Calculated properties

r2SCAN+rVV10 run on Tl₃PO₃S (#173) finished: volume per atom = 21.7 Å3/atom
r2SCAN+rVV10 run on AgI₂Br (#14) finished: volume per atom = 33.5 Å3/atom
r2SCAN+rVV10 run on Ti₃B₄Bi₂ (#71) finished: volume per atom = 14.3 Å3/atom
r²SCAN run on Ti3Sb4O12 (I-43d) finished: volume per atom = 16.8 Å3/atom
r²SCAN run on Cs3NaTe4 (Immm) finished: volume per atom = 49.9 Å3/atom
PBE+D3 run on PbVO₅SeF (#61) finished: volume per atom = 14.6 Å3/atom [lab value: volume 14.46 Å³/atom (293 K, diffraction)]
r2SCAN+rVV10 run on LaBN₂ (#167) finished: volume per atom = 12.9 Å3/atom [lab value: LaBN2 (P-1): volume 12.64 Å³/atom (diffraction)]
r²SCAN run on Ca0.246Sr0.754O (Fm-3m), random alloy finished: volume per atom = 16.4 Å3/atom
LDA run on ordered Ga₀.₂₅Al₀.₂₅In₀.₅P₀.₂₅As₀.₇₅ (#25) finished: volume per atom = 24.3 Å3/atom
r²SCAN run on ZnPtIr₂Sc₄ (#166) finished: volume per atom = 17.2 Å3/atom
PBEsol run on TaAu (P4/nmm), 2 + 2 superlattice finished: volume per atom = 17.2 Å3/atom
r2SCAN+rVV10 run on BiLiNaRb (#160) finished: volume per atom = 36.7 Å3/atom
PET-MAD-S 1.6+D3(BJ) (machine-learned potential) run on ordered AlP₀.₅As₀.₅ (#115), under 1 GPa pressure finished: volume per atom = 21.1 Å3/atom
r²SCAN run on Mg₃PtO₈B₂ (#12) finished: volume per atom = 9.8 Å3/atom
r²SCAN run on Al₅CuPt₆ (#71) finished: volume per atom = 14.2 Å3/atom
r2SCAN+U run on MgV6O14(OH)2·2H2O (P1) finished: volume per atom = 11.3 Å3/atom